[BLYP] 2H-SnS₂ (P-3m1) (remark: it relaxed far from the starting structure): formation energy = -0.3 eV per atom [observed: formation enthalpy -0.53 eV/atom (298 K)]
[r2SCAN+D3(BJ)] chalcopyrite ZnSnAs₂ (I-42d): calculated smallest direct gap = 0.327 eV [observed: band gap 0.7 eV (polycrystal, thermal gap from Arrhenius slope of high-temperature conductivity)]
[r2SCAN+U] K3Ag2NiF9 (P-3m1): nearest neighbours (Ni–F) = 1.97 Å, nearest neighbours (Ag–F) = 2.16 Å, nearest neighbours (K–F) = 2.97 Å
[r2SCAN] TaMn₂Pd₈ (C2/m): resistivity times mean free path along worst axis = 31.4 ×10⁻¹⁶ Ω m²